{"compound": "In6WO12", "space_group": "R-3", "method": "DFT (r2SCAN)", "G [GPa]": 70, "Young's modulus (Y) [GPa]": 184}
{"compound": "tantalum pentoxide", "space_group": "Pmmn", "expt.": "Ta2O5 (phase not stated): refractive index 2.24 (single crystal, at 514.5 nm)", "method": "HSE06+BSE", "index of refraction at 589 nm (excitons included)": 2.266}
{"compound": "Al2TiCl8", "space_group": "C2/c", "method": "r²SCAN+U+rVV10", "single-axis rms displacement u_rms (Al, 298 K) [Å]": 0.153, "single-axis rms displacement u_rms (Ti, 298 K) [Å]": 0.152, "single-axis rms displacement u_rms (Cl, 298 K) [Å]": 0.174}
{"compound": "PaSnBr6", "space_group": "C2/m", "method": "r²SCAN+rVV10", "CBM effective mass [m_e]": 6.90}
{"compound": "RhAsS", "space_group": "Pca2_1", "method": "HSE06 + SOC", "intrinsic conductivity normalised by the relaxation time τ at 900 K [×10¹⁸ per Ω m s]": 0.00022}
{"compound": "Cr2O5", "space_group": "Cmcm", "method": "r²SCAN + SOC", "m_orb(Cr) for M ∥ a [μ_B]": -0.010, "m_orb(Cr) for M ∥ c [μ_B]": -0.009}
{"compound": "Ba2H3I (10-10)", "space_group": "P-3m1", "system": "a half layer of HI termination above BaH, from the bulk band edges", "method": "DFT (r2SCAN)", "surface electron affinity (EA) [eV]": 1.91}
{"compound": "Co", "space_group": "Fm-3m", "expt.": "volume 11.17 Å³/atom (diffraction), density 8.8 g/cm³ (fcc, 298 K), bulk modulus 187 GPa (fcc)", "method": "DFT (r2SCAN)", "relative volume increase due to zero-point motion [% of volume]": 0.43, "equilibrium volume at room temperature [Å³/atom]": 10.94, "density at room temperature [g/cm^3]": 8.94, "static bulk modulus [GPa]": 208, "bulk modulus (0 K) [GPa]": 205, "bulk modulus (300 K) [GPa]": 201}